First-principles data

* CuAu-type In0.5Ga0.5As, complex of carbon at the arsenic position and carbon at the arsenic position (CAs–CAs), chemically ordered alloy: DFT-r2SCAN ε(2+/2−) − E_v 0.23 eV
* rhombohedral B4PAsSb2 [R3m, no. 160]: r²SCAN0 calculated VBM–CBM gap 1.83 eV
* NiWSiO6 [Pna21]: r²SCAN+U ρ_calc 6.15 g cm⁻³, formation energy with respect to competing phases 87 meV/atom
* Sr3Se2S [Immm], holes: r²SCAN+SOC Seebeck coefficient at 600 K and a carrier concentration of 1e+18 cm⁻³ 611 μV/K, Seebeck coefficient at 600 K and a carrier concentration of 1e+19 cm⁻³ 414 μV/K, Seebeck coefficient at 600 K and a carrier concentration of 1e+20 cm⁻³ 226 μV/K, Seebeck coefficient at 600 K and a carrier concentration of 1e+21 cm⁻³ 92 μV/K
* orthorhombic CuO (cupric oxide) [Cccm, no. 66]: r²SCANh maximum atomic magnetic moment μ_max 0.65 μ_B, μ_0M 0.00 T, energy change from FM to the most stable non-FM ordering -49 meV per magnetic atom [measured: CuO (monoclinic tenorite, AF1 collinear AFM phase, C2/c): ordered moment 0.68 μB (for Cu, neutron diffraction)]
* ZnNi2O4 [Cm]: r²SCAN+U shifted to the HSE06 gap calculated absorption threshold measured from the band-gap energy 0.39 eV, photon energy at which the direct absorption coefficient reaches 10 μm⁻¹ 1.80 eV, direct contribution to the absorption coefficient at 589 nm 19 per μm, ideal solar cell efficiency for a 0.5 μm thick absorber with direct absorption only 22.9 %
* orthorhombic WLa2N4 [Fddd, no. 70], holes: HSE06+SOC Seebeck coefficient at room temperature and a carrier concentration of 1e+18 cm⁻³ 621 μV/K, Seebeck coefficient at room temperature and a carrier concentration of 1e+19 cm⁻³ 424 μV/K, Seebeck coefficient at room temperature and a carrier concentration of 1e+20 cm⁻³ 237 μV/K, Seebeck coefficient at room temperature and a carrier concentration of 1e+21 cm⁻³ 102 μV/K
* monoclinic LaAs2 (lanthanum diarsenide) [Cc, no. 9], tellurium at the arsenic position (TeAs), Wyckoff position 4a at (0.2, 0.38, 0.1), chemical potentials most favourable to the defect: r²SCAN with HSE06 band edges (remark: further charges may be stable) midgap formation energy 0.20 eV
* 74Ga2O3-26Al2O3 glass (mol%): r²SCAN+rVV10 (remark: a learned potential made the glass; this method failed its lab check; its conductivities tend to be low) Allen–Feldman κ at 100 K 0.476 W/(m·K), Allen–Feldman κ at 150 K 0.665 W/(m·K), Allen–Feldman κ at 200 K 0.797 W/(m·K), Allen–Feldman κ at 250 K 0.890 W/(m·K), Allen–Feldman κ at 400 K 1.04 W/(m·K), Allen–Feldman κ at 500 K 1.09 W/(m·K)
* SrAuZnSn2 [I-4m2]: DFT-r2SCAN free-carrier plasma energy without interband screening 4.83 eV, smallest principal value of unscreened ħω_p 4.02 eV, lowest plasmon energy 12.09 eV, solar absorptance of an opaque sample 43 %, light transmittance τ_v of a 10 nm layer 18 %, hyperbolic bandwidth 0.00 eV
* MgPu2Br6 [C2/m]: r²SCAN+rVV10 effective mass of electrons in the layer plane 5.3 m_0, m*_DOS (electrons) 6.6 m_0, effective conduction band density of states (300 K) 4.2e+20 cm⁻³, separation between the lowest conduction band and the next one of the same spin 0.00 eV, energy offset to the CBM of the other spin channel 1.04 eV, hole mass 18 m_0
* monoclinic Cu2KRb3Sb2 [Pm, no. 6]: DFT-r2SCAN calculated lowest direct band-gap energy E_dir 1.446 eV
* orthorhombic EuBaLiO3 [Cmcm, no. 63]: DFT-r2SCAN calculated minimum vertical gap between the valence and conduction bands 0.56 eV
* tetragonal LaCa4Se5 [I4/mmm, no. 139]: r²SCAN+rVV10 interband contribution to ε_2 at 3 eV 0.25, interband contribution to ε_2 at 5 eV 6.7
* orthorhombic CdBaS2 [Pnma, no. 62]: r²SCAN+rVV10 elastic constant C11 77.3 GPa, elastic constant C12 30.7 GPa, elastic constant C13 25.5 GPa, elastic constant C22 97.4 GPa, elastic constant C23 38.4 GPa, elastic constant C33 70.1 GPa
* triclinic C11H11CuNO7 [P-1, no. 2]: r²SCAN+rVV10 net magnetization 0.00 μ_B/atom
* monoclinic NbTa4Ti5Cu5O25 [C2/m, no. 12]: DFT-r2SCAN compression modulus 105 GPa
* MnP-type platinum silicide, dilute Zr solute: DFT-r2SCAN (remark: it replaces Pt) enthalpy of solution at saturation 1.83 eV, volume change 7.0 Å³ per solute atom
* cubic Fe3B7O13I (iron iodine boracite) [F-43c, no. 219]: r²SCAN+U I 5p orbital occupancy per atom 5.5, occupied I 5p band center relative to the valence band maximum -2.11 eV
* monoclinic Ru2Ca2Ge2C [C2/m, no. 12]: DFT-r2SCAN compression modulus 88 GPa
* GaTa(PO4)2(SO4) [Cc]: DFT-r2SCAN energy above the ground-state hull 10 meV/atom, cohesive energy E_c 5.48 eV/atom, ρ_calc 3.88 g cm⁻³, spin-orbit-corrected formation energy per atom -2.268 eV/atom
* orthorhombic Ge2Si [Imm2, no. 44], -4.5% [001] uniaxial strain: DFT-PBEsol longest Ge bond length in the first coordination shell 2.441 angstrom, average transverse strain 1.378 %
* HfW2(111) deposited on KNdTe2(0001): r²SCAN+rVV10 (remark: this method failed a lab check: work of separation) work of separation (WoS) 0.405 J m-2
* CsFeO2 [Fd-3m], temperature: 300: PET-OMat, anharmonic (SCPH), on a structure that the potential relaxed and DFT didn't minimum static SCPH frequency in the supercell at room temperature with a machine-learning interatomic potential -55 cm^-1, static frequency of the softest cell-doubling mode at room temperature (SCPH, machine-learned potential) -55 cm^-1, anharmonicity measure σ including zero-point motion at room temperature from SCPH with a machine-learned potential 0.42, MLIP-based SCPH anharmonicity σ at room temperature excluding zero-point fluctuations 0.46
* Y2Ru5GeSi2 [P4/mbm]: DFT-r2SCAN ρλ product along the least favorable axis 36.2 ×10⁻¹⁶ Ω m²
* ScV0.5As0.5O4 [I4_1/amd, no. 141], random alloy: DFT-HSE06 calculated SOC-corrected band gap 4.75 eV, calculated bowing parameter b of the energy gap 1.33 eV
* Si0.61Y0.39O1.313N0.328 glass: r²SCAN+rVV10 (remark: a learned potential made the glass) c_v (harmonic, 500 K) 0.703 J/g·K, c_v (harmonic, 600 K) 0.740 J/g·K
* orthorhombic KSbTeO6 [Imma, no. 74]: DFT-r2SCAN mean atomic volume 14.5 Å³ per atom
* hexagonal PbBaSe2 [P6_3/mmc, no. 194], fixed BaCaSe2 cell: DFT-HSE06 minimum optical phonon frequency ω_min at the Γ point (imaginary modes negative) 34.24 cm^-1
* Cr [Im-3m], neutral Cr vacancy, Cr-rich: DFT-r2SCAN formation energy before relaxation 2.94 eV, variation of the total magnetic moment 3.9 μ_B
* triclinic C17H15ClO2S [P-1, no. 2]: r²SCAN+rVV10 electron m* at 5° relative to the a axis 1.4 m_0, electron mass 7° off the [01−1] direction 4.3 m_0, electron mass 12° off the [1−1−1] direction 20 m_0
* tetragonal ordered Cd0.5Zn0.5O [I-42d, no. 122]: r²SCAN shifted to the HSE06 gap RI (long-wavelength limit) 2.19, electronic contribution to the dielectric constant 4.79, index of refraction n for 589 nm light 2.22, optical anisotropy Δn in the long-wavelength limit 0.004, birefringence at 589 nm 0.052, photon energy at which the direct absorption coefficient reaches 1 μm⁻¹ 1.47 eV